Computed values

According to r2SCAN+rVV10, a (0 0 1) slab of tetragonal ScCo₄Sn₂Ge₄ (space group I4̄2m, #121) (12.4 Å film) has a density of states within about 0.2 eV of the Fermi level of 0.554 states/eV per atom.

At the DFT (r2SCAN) level, tetragonal Co₃Rh₂ (space group I4/mmm, #139) shows a volume of 12.3 Å³ per atom.

According to r2SCAN+U, monoclinic KFeCr₂O₈ (space group C2/m, #12) has an elastic constant (C11) of 46.7 GPa, an elastic constant (C12) of 25.6 GPa, an elastic constant (C13) of 9.2 GPa, an elastic constant (C22) of 130 GPa, an elastic constant (C23) of 26.9 GPa and an elastic constant (C33) of 45.9 GPa.

At the r2SCAN+U level, orthorhombic NiHf₂O₆ (space group P2₁2₁2₁, #19) shows a density of 8.91 g/cm³ and an energy above competing phases of 116 meV/atom.

According to PET-OMAD-S (machine-learned potential), Rh5Pt (space group P4/mmm) (on the lattice of Pd5Pt) has a lowest optical phonon at the zone centre (negative if imaginary) of 78.92 cm⁻¹.

According to DFT (r2SCAN), Li6MgSe4 (space group P-42m) has a bulk modulus of 35 GPa.

According to r2SCAN+rVV10, VZnHgGa (space group Amm2) has a calculated band gap of 0.00 eV.

According to r2SCAN+rVV10, NpS3 (space group P21/m) has an elastic constant (C44) of 18.1 GPa, an elastic constant (C55) of 9.2 GPa, an elastic constant (C66) of 25.2 GPa, an elastic constant (C15) of 0.5 GPa, an elastic constant (C25) of 1.7 GPa and an elastic constant (C35) of 2.6 GPa.

According to DFT (r2SCAN), tetragonal Hf₂Nb₂Zn (space group I4/mmm, #139) has a unscreened plasma energy of free electrons of 5.14 eV, a least unscreened plasma energy over polarisations of 3.35 eV, a lowest plasmon of 18.81 eV, a plasmonic quality −ε1/ε2 at 633 nm of 0.01, a sunlight absorbed by an opaque piece of 40 % and a daylight through a 10 nm film of 22 %.

According to PET-OMat-S (machine-learned potential), monoclinic Cu₂HfSTe₂ (space group C2/m, #12) has an energy of formation of -0.62 eV per atom.

According to DFT (r2SCAN), tetragonal Rh₅AgIn₄ (space group P4/m, #83) has an energy of formation of -0.40 eV per atom.

At the r2SCAN+rVV10 level, monoclinic C₁₁H₁₆O₂ (space group P2₁, #4) shows an energy above hull of 122 meV/atom, a cohesive energy of 4.64 eV/atom and a density of 1.28 g/cm³.

At the r2SCAN+rVV10 level, TiO₂ (101) (P4₂/mnm) covered by CaAl₄O₇ (100) (C2/c) shows a work of separation of 1.34 J/m², a shortest distance across of 1.85 Å and an interface dipole of -0.789 eV.

At the DFT (r2SCAN) level, hexagonal Sr₂CaAg₆ (space group P6/mmm, #191) shows a states at the Fermi level of 0.37 per eV per atom.

At the r2SCAN+rVV10 level, monoclinic La₆Bi₂PTe₃ (space group C2/m, #12) shows a states at the Fermi level per eV per atom of its element (La 5d) of 0.62, a states at the Fermi level per eV per atom of its element (La 4f) of 0.093, a states at the Fermi level per eV per atom of its element (Bi 6s) of 0.003, a states at the Fermi level per eV per atom of its element (Bi 6p) of 0.080, a states at the Fermi level per eV per atom of its element (P 3p) of 0.032 and a states at the Fermi level per eV per atom of its element (Te 5s) of 0.002.

At the MACE-MPA-0 (machine-learned potential) level, Ti3Cr2 (space group R-3m) shows an elastic constant C44 of 51.66 GPa, a Poisson's ratio (Hill average) of 0.345, a longitudinal speed of sound in a polycrystal of 5.847 km/s, a transverse speed of sound in a polycrystal of 2.847 km/s and an elastic Debye temperature of 390.1 K.

At the hybrid DFT (HSE06) level, tetragonal InGa₂Al₃P₆ (space group P4̄m2, #115) (at 0.5 GPa) shows a calculated band gap of 2.26 eV.

At the DFT (r2SCAN) level, a-B₄₀Mo₄₄N₁₀W₆ (remark: a learned potential made the glass) shows a harmonic heat capacity (500 K) of 0.377 J/(g K) and a harmonic heat capacity (600 K) of 0.390 J/(g K).

According to DFT (r2SCAN), orthorhombic ScVFe (space group Imma, #74) has a mean Bader charge (Sc) of 1.41 e, a mean Bader charge (V) of -0.13 e and a mean Bader charge (Fe) of -1.28 e.

According to PET-OMat-S+D3(BJ) (machine-learned potential), MgIn2Te4 (space group I-42m) has an energy of formation of -0.44 eV per atom.

In the lab, InTe (Fm-3m) shows a superconducting temperature of 3.51 K (by magnetisation, on a polycrystal). According to isotropic Eliashberg theory in r2SCAN, cubic InTe (space group Fm3̄m, #225) has a superconducting temperature by isotropic Eliashberg theory in r2SCAN of 3.3 K.

At the DFT-PBEsol level, CaYIr2Rh2 (space group Imm2) shows a longitudinal speed of sound in a polycrystal of 4.912 km/s, a transverse speed of sound in a polycrystal of 2.517 km/s and an elastic Debye temperature of 324.4 K.

According to DFT (r2SCAN), trigonal CaPtRhO₆ (space group P3̄1c, #163) has a sizes of spin moments (with spin-orbit coupling, Pt) of 0.27 μB, a sizes of spin moments (with spin-orbit coupling, Rh) of 0.88 μB, a sizes of spin moments (with spin-orbit coupling, O) of 0.22 μB and a net spin moment (with spin-orbit coupling) of 2.88 μB per formula unit.

According to DFT (r2SCAN), monoclinic Sc₆TeSe₃S₂ (space group C2/m, #12) has an electrons per atom (filled shells, Se 4p) of 4.8, a band centre from the Fermi level (filled shells, Se 4p) of -4.93 eV, an electrons per atom (filled shells, S 3p) of 4.7 and a band centre from the Fermi level (filled shells, S 3p) of -5.86 eV.